{"formula": "ceria (ceric oxide)", "xc": "the relaxation of a second structure type (r²SCAN)", "ΔEg^DFT (initial phase → rutile phase) [eV]": 0.14, "volume change on transformation to the rutile structure [%]": 17.6}
{"formula": "Ac2 Ca3 Sn4", "sg": "P2₁/c", "xc": "hybrid DFT (HSE06)", "calculated Eg [eV]": 0.25}
{"formula": "Cl8 Li3 Mg1 Tl3", "sg": "R3̄m", "xc": "r²SCAN+rVV10 shifted to the HSE06 gap", "photon energy hν at the 1 per micron onset of direct absorption [eV]": 4.02, "calculated E_onset − Eg [eV]": 1.18, "photon energy hν at the 10 per micron onset of direct absorption [eV]": 4.11, "direct-transition absorption coefficient α(589 nm) [per μm]": 0.00, "theoretical maximum power conversion efficiency of a 0.5 μm thick solar cell from direct absorption [%]": 0.0}
{"formula": "Se1 Sn1 Y1", "sg": "I4/mmm", "xc": "r²SCAN+rVV10", "N(EF) [per eV per atom]": 0.38}
{"formula": "Al4 Au3 Ba2 Cu1", "sg": "P4̄m2", "xc": "DFT (r2SCAN)", "crystallographic density Dx [g/cc]": 7.73}
{"formula": "Ge6 La11 Ni4", "sg": "C2/m", "experimental value": "volume = 26.52 Å³/atom (diffraction)", "xc": "DFT (r2SCAN)", "volume per atom [Å3/atom]": 26.4}
{"formula": "N2 O1 Ti2", "sg": "C2/m", "xc": "hybrid DFT (HSE06)", "calculated Eg [eV]": 1.55}
{"formula": "anatase (titanium(IV) oxide)", "case": "N–F complex (N_O–F_O)", "xc": "hybrid DFT (HSE06)", "remark": "F_O–N_O(+8) may not be converged", "magnetic moment (q = +8) [Bohr magnetons]": 0}
{"formula": "In2 Na3 O6 Rh1", "sg": "C2/m", "xc": "r²SCAN + SOC", "energy separation of the spin-split valence bands [meV]": 0.00, "valence-band spin-splitting coefficient α [eV Å]": 0.00, "spin-orbit-induced spin splitting in the conduction band [meV]": 0.00, "conduction-band spin-splitting coefficient α [eV Å]": 0.00}
{"formula": "Al3 Nb1 O6", "sg": "P1", "case": "nonmagnetic calculation", "xc": "DFT (r2SCAN)", "E_f [eV per atom]": -3.06}
{"formula": "ZnGaAlO4", "sg": "Imma", "case": "Ga on Zn's site", "xc": "hybrid DFT (HSE06)", "donor level (0/+) above Ev [eV]": 5.05, "donor level (0/+) below Ec [eV]": 0.05}
{"formula": "K2 Ni1 O4 Pb1", "sg": "C2", "xc": "r²SCAN+U", "volume per atom [Å3/atom]": 16.4}
{"formula": "C₁₂H₈AgN₅O₃", "sg": "C2", "xc": "HISS+SOC", "calculated Eg [eV]": 4.03}
{"formula": "LiC12", "sg": "P6/mmm", "xc": "r²SCAN+rVV10", "imaginary dielectric function ε2 (interband only) at 3 eV": 2.5, "imaginary dielectric function ε2 (interband only) at 5 eV": 3.3}
{"formula": "BiInO₃ (bismuth indate)", "sg": "R3c", "case": "T/K = 300", "xc": "DFT (r2SCAN)", "a-axis κph within one 100 nm crystallite [W/mK]": 2.9, "κL along b in a single 100 nm grain [W/mK]": 2.9, "intragrain lattice thermal conductivity along c for a grain size of 100 nm [W/mK]": 2.7}
{"formula": "Ag1 Ba1 Hf1 K1 S4", "sg": "P4̄2c", "xc": "DFT-LDA", "remark": "doubtful: it includes the strain energy of another functional's geometry", "E_f [eV per atom]": -1.34}